Q: What does DFT (PBEsol) give for alpha-AlLiO2 (+0.8% biaxial strain in the (11-20) plane)?
A: The unit-cell edge length c is 14.31 Å, the ρ is 3.347 g/cm^3, the average distance from each atom to its closest neighbor is 1.967 Å, the min. O–1NN distance is 1.918 Å, the first-shell O bond distance (max.) is 2.124 Å and the ε⊥ (normal to the (11-20) plane) is -0.223 %.
In experiments on unstrained AlLiO2 (R-3m), a = 2.799, c = 14.18 Å. In experiments on unstrained AlLiO2 (α, R-3m), the density is 3.4 g/cm³ (theoretical density).